DFT results

compound & symmetry & system & functional & atomic volume [Å3/atom] & measured \\
\hline
Pd$_9$Si$_2$Sb & P4/mmm & - & r2SCAN & 14.9 & - \\
SnSbSe$_4$ & P2/m & - & r2SCAN+rVV10 & 26.6 & - \\
ordered Mg$_{0.4}$Zn$_{0.4}$Cd$_{0.2}$Se$_{0.8}$Te$_{0.2}$ & Cm & Cm-type order, 47% pairs of dissimilar atoms & r2SCAN & 26.6 & - \\
NbW & Amm2 & - & r2SCAN & 16.8 & - \\
MgAg2SnS4 & P-42m & - & PBEsol & 23.2 & - \\
gallium arsenate & Cmmm & - & LDA & 9.5 & GaAsO4 (P3121): volume = 13.61 Å³/atom (173 K, diffraction) \\
K$_3$CeNp$_3$S$_8$ & R-3m & - & r2SCAN+rVV10 & 28.4 & - \\
ordered In$_{0.8}$Al$_{0.2}$P$_{0.2}$As$_{0.8}$ & R3m & -3% uniaxial strain parallel to [11-20] & LDA & 25.5 & - \\
CaIn2F8 & C2/m & - & r2SCAN & 14.5 & - \\
Eu$_2$AmTaO$_6$ & P2$_1$/c & - & r2SCAN & 14.5 & - \\
ordered In$_{0.75}$Al$_{0.25}$P$_{0.5}$Sb$_{0.5}$ & Pmm2 & - & r2SCAN & 28.7 & - \\
Mg$_5$HfRh$_6$ & Cmmm & - & r2SCAN & 15.1 & - \\